Na2AuAs in Cmcm / r²SCAN / theoretical slope of the minimum direct gap vs. ln(V/V0) 0.00 eV / bulk modulus under hydrostatic loading 33.1 GPa
SrMg2PAs in P3m1 / vdW-DF3-opt1 / polycrystalline shear modulus in the Voigt-Reuss-Hill approximation 40.50 GPa / E_VRH 97.46 GPa / second-order elastic constant C11 108.8 GPa / second-order elastic constant C12 32.65 GPa / second-order elastic constant C13 28.39 GPa
BaEuZn2O2Se2 in P3m1 / r²SCAN / Ba 5d PDOS at EF (states/eV/Ba atom) 0.007 / Eu 5d PDOS at EF (states/eV/Eu atom) 0.028 / Eu 4f PDOS at EF (states/eV/Eu atom) 1.50 / Zn 3d PDOS at EF (states/eV/Zn atom) 0.00 / O 2p PDOS at EF (states/eV/O atom) 0.011 / Se 4p PDOS at EF (states/eV/Se atom) 0.009
KLiPbO2 in C2/m / r²SCAN+rVV10 / electron effective mass along b 0.73 m0 / electron mass 11° off the a-axis 0.78 m0 / electron m* at 11° relative to the a–b plane normal 2.6 m0
K2CdSn in Cmcm / r²SCAN / pressure derivative of the band gap -52.2 meV/GPa / theoretical band gap volume deformation potential 0.79 eV / theoretical slope of the minimum direct gap vs. ln(V/V0) 0.34 eV / bulk modulus under hydrostatic loading 15.2 GPa
Ca7NiIr2O12 in R32 / r²SCAN+U / spin polarization ratio at the Fermi level 100 %
PtSi3As2 in P1, Te dopant on an As site, 1a site at (0.44, 0.69, 0.31) / r²SCAN with HSE06 band edges (remark: further charges may be stable) / (+/0) level relative to the valence band maximum 0.75 eV / (+/0) level's depth below the conduction band minimum 0.01 eV
Co4AgAl5 in P4/mmm / HSE03 / theoretical E_gap 0.00 eV
R-3 Zn2SiO4(21-31) on I-42d SiO2(101) / r²SCAN+rVV10 / work of interfacial separation 1.23 J/m2 / shortest distance across the interface 1.61 Å / interface dipole potential step ΔV -0.34 eV
RuPdAl2 in P4/mmm / r²SCAN / Ru 4d PDOS at EF (states/eV/Ru atom) 0.29 / Pd 4d PDOS at EF (states/eV/Pd atom) 0.10 / Al 3p PDOS at EF (states/eV/Al atom) 0.12
Ag2CdSnSeS3 in Cm, Sb dopant on a Sn site / r²SCAN+rVV10 with HSE06 band edges / (+/0) level relative to the valence band maximum 0.81 eV / (+/0) level's depth below the conduction band minimum 0.32 eV
HfZr2Ni2Pd2Sb4 in Pm / r²SCAN / Hf 5d PDOS per atom integrated over occupied states 3.0 / hafnium 5d band centre (filled states only, Fermi level at zero) -2.86 eV / Zr 4d PDOS per atom integrated over occupied states 3.2 / zirconium 4d band centre (filled states only, Fermi level at zero) -2.60 eV / Ni 3d PDOS per atom integrated over occupied states 8.9 / nickel 3d band centre (filled states only, Fermi level at zero) -2.26 eV
LaScO3/PbZrxHf1−xO3 (x = 0.75) heterostructure, (001) orientation, at the in-plane lattice constant of PrScO3 / a dielectric-dependent hybrid + spin-orbit coupling / valence band offset ΔEv (positive if lower in PbZr0.75Hf0.25O3) -0.669 eV / theoretical energy gap of LaScO3 6.182 eV / theoretical energy gap of PbZr0.75Hf0.25O3 2.901 eV
Zn2Ti3O8 in P4332, Li on Zn's site / DD-RSH-CAM / (0/−) level relative to the valence band maximum 1.81 eV / (0/−) level's depth below the conduction band minimum 4.00 eV
B2 cobalt aluminide / PBEsol / bulk modulus B 195 GPa; vs measured: bulk modulus = 162 GPa
CdBeS2 in I-42d, S antisite on the Cd site / r²SCAN with HSE06 band edges / zero-phonon line energy E_ZPL for capture of a hole by the defect with charge -1 2.12 eV / E_rel (h⁺ capture at q = -1) 1.08 eV / average phonon energy for hole capture in charge state -1 22 meV / S (Huang–Rhys, lower bound) for h⁺ capture at q = -1 48.8 / classical hole capture barrier (q = -1) 0.25 eV / PL peak position for radiative hole capture by the -1 charge state 1.05 eV
Zr2As in I4/mmm / r²SCAN / DOS at EF 0.61 per eV per atom
hexagonal MoTe2 (0001) on orthorhombic BaCO3 (001) / r²SCAN+rVV10 with HSE06 band edges / valence band offset ΔEv (positive if lower in BaCO3) 0.73 eV / conduction band offset ΔEc (positive if lower in BaCO3) -4.32 eV
V5Al2 in C2/m / r²SCAN / stiffness coefficient c46 5.0 GPa
K3Cd2ZnF9 in P-3m1 / r²SCAN shifted to the HSE06 gap / threshold energy for direct absorption of 1 per micrometer 7.35 eV / theoretical absorption onset relative to the band gap 1.94 eV / threshold energy for direct absorption of 10 per micrometer 7.61 eV / absorption coefficient at 589 nm from direct transitions 0.00 per μm / ideal solar cell efficiency for a 0.5 μm thick absorber with direct absorption only 0.0 %
CrMnFe6 in R-3m / r²SCAN / Cr 3d PDOS at EF (states/eV/Cr atom) 0.70 / Mn 3d PDOS at EF (states/eV/Mn atom) 0.91 / Fe 3d PDOS at EF (states/eV/Fe atom) 0.64
kesterite Cu2ZnGeS4 in I-4, +3% biaxial strain in the (100) plane / HSE06 / theoretical E_gap 1.85 eV; vs measured: unstrained Cu2ZnGeS4 (I-4): band gap = 2.25 eV (single crystal, spectroscopic ellipsometry at room temperature)
MnPtCr2O8 in Cmmm / r²SCAN+U / Vzz(Mn) 2.29 ×10²¹ V/m² / electric field gradient asymmetry η at the manganese nucleus 0.88 / abs(CQ) for Mn 18.2 MHz / highest zero-field quadrupole resonance frequency of the Mn nuclei 4.92 MHz / Vzz(Cr) -4.42 ×10²¹ V/m² / electric field gradient asymmetry η at the chromium nucleus 0.58
ZrO2 in Pca21, Zr vacancy / r²SCAN with HSE06 band edges (remark: further charges may be stable) / no-phonon line energy for electron trapping by the defect in charge state -1 3.73 eV / dFC (electron capture, initial charge state -1) 1.47 eV / average phonon energy ⟨ħω⟩ for electron trapping at a defect of charge -1 78 meV / Huang–Rhys factor (lower bound) for electron capture in the -1 charge state 18.8 / classical ΔEb for nonradiative electron capture at charge -1 0.87 eV / peak emission energy Eem for electron capture at charge -1 (if radiative) 2.26 eV